compound  space group  case  functional  result  experimental value
Mg₂Pd₂Au  C2/m  -  r2SCAN  first-neighbor distance r(Mg–Au) 2.76 Å; first-neighbor distance r(Mg–Pd) 2.76 Å  -
Cs₂CuNbS₄  Fddd  -  r2SCAN+rVV10  cesium electric field gradient (Vzz) -4.46 ×10²¹ V/m²; EFG asymmetry (Cs) 0.97; Cs quadrupolar coupling constant CQ (absolute value) 0.370 MHz; Cs NQR frequency ν_NQR (highest line) 0.071 MHz; copper electric field gradient (Vzz) -1.45 ×10²¹ V/m²; EFG asymmetry (Cu) 0.18  -
Mn₂SiGe  P2₁  -  AM05  DOS within ~0.2 eV of EF 0.755 states/eV per atom; spin polarisation of the electronic states near the Fermi level -32.74 %; maximum atom-resolved spin moment 1.077 μ_B  -
CuZn₁₁Mo₁₂O₄₈  P1  -  r2SCAN+U  first-neighbor distance r(Mo–O) 1.72 Å; first-neighbor distance r(Cu–O) 1.91 Å; first-neighbor distance r(Zn–O) 1.93 Å  -
MgRh₂PdBi₂  Cmmm  -  r2SCAN  volume 21.0 Å^3/atom  -
wurtsalt ZnZrN₂  -  -  HSE06  theoretical band gap 3.25 eV  -
strontium bismuth tantalum oxide (SrBi₂Ta₂O₉)  Cmc2₁  -  r2SCAN+rVV10  hole effective mass along the c axis 2.6 m_e; hole effective mass along b 3.8 m_e  -
Sr2Zn2As3  C2/m  electrons  HSE06 with spin–orbit coupling  Seebeck coefficient at 300 K and a carrier concentration of 1e+18 cm⁻³ -398 uV/K; Seebeck coefficient at 300 K and a carrier concentration of 1e+19 cm⁻³ -216 uV/K; Seebeck coefficient at 300 K and a carrier concentration of 1e+20 cm⁻³ -91 uV/K  -
Sr2Au4Ga3Al  P-4m2  -  r2SCAN  elastic stiffness constant C11 125 GPa; elastic stiffness constant C12 36.5 GPa; elastic stiffness constant C13 70.0 GPa; elastic stiffness constant C33 112 GPa; elastic stiffness constant C44 32.5 GPa; elastic stiffness constant C66 18.5 GPa  -
3R-copper aluminum dioxide  -  interstitial H atom, in the growth regime where the defect forms most readily  r2SCAN with HSE06 band edges  defect formation energy at the valence band maximum (q = 0) 1.84 eV; defect formation energy at the valence band maximum (q = -1) 4.30 eV  -
TiO(SO₄)·H₂O  P1̄  -  r2SCAN  ρ 2.45 g/cm³; formation energy ΔEcp relative to the most competing phases 19 meV/atom; atomisation energy per atom 4.80 eV/atom  TiOSO4(H2O) (orthorhombic): density = 2.71 g/cm³ (298 K)
Ga4Al2AsSb5  C2  -  MACE-MPA-0 (machine-learned potential)  volume 28.7 Å^3/atom  -
CuBC4N4  P-43m  -  LDA  theoretical smallest direct gap 3.556 eV  -
Zr₂CoCu  P4/mmm  -  r2SCAN  Im ε_inter at ħω = 0.5 eV 45; Im ε_inter at ħω = 0.75 eV 41; Im ε_inter at ħω = 1 eV 30; Im ε_inter at ħω = 1.25 eV 22; Im ε_inter at ħω = 1.5 eV 16; Im ε_inter at ħω = 2 eV 13  -
Fm3̄m PbS(100)/I4̄2m Cu₂CdGeSe₄(001) stack  -  -  r2SCAN+rVV10 with HSE06 band edges  hole barrier from the film into the substrate 0.14 eV  -
FeRhPtZn  F4̄3m  -  r2SCAN with spin–orbit coupling  spin contribution to the magnetization 0.92 T  -
HfZrAs₂S₂  Imm2  -  r2SCAN  Im ε_inter at ħω = 0.5 eV 14; Im ε_inter at ħω = 0.75 eV 10; Im ε_inter at ħω = 1 eV 9.1; Im ε_inter at ħω = 1.25 eV 7.9; Im ε_inter at ħω = 1.5 eV 8.2; Im ε_inter at ħω = 2 eV 20  -
Y₂Ti₂O₅Se₂  I4/mmm  -  r2SCAN with spin–orbit coupling  r2SCAN gap with SOC 0.42 eV  -
Zn2PuBr8  C2/m  -  r2SCAN+rVV10  energy separation to the next valence band of the same spin 0.00 eV  -
NaCl-type mercury(II) selenide  -  -  PBEsol  volume 22.8 Å^3/atom  HgSe (F-43m): volume = 28.07 Å³/atom (diffraction)
Sr₂PdO₄  Pbam  substitutional Cl impurity at the O site (next to 1 Pd), 1 of 16 replaced  PBEsol  net spin magnetization integrated over the cell 1 μ_B; maximum atom-resolved spin moment 0.313 μ_B  -
AcCrMoO₆  P312  -  HSE06  theoretical minimum direct band gap 2.86 eV; theoretical electronic band gap Eg with SOC included 2.53 eV  -
Bi₂₅FeO₃₉  P1  -  HSE06, on the structure from r2SCAN+U  ε∞ 5.51  -
ScCo2Si2  I4/mmm  (101) surface, ending in Co over Si  r2SCAN  electron work function 4.81 eV  -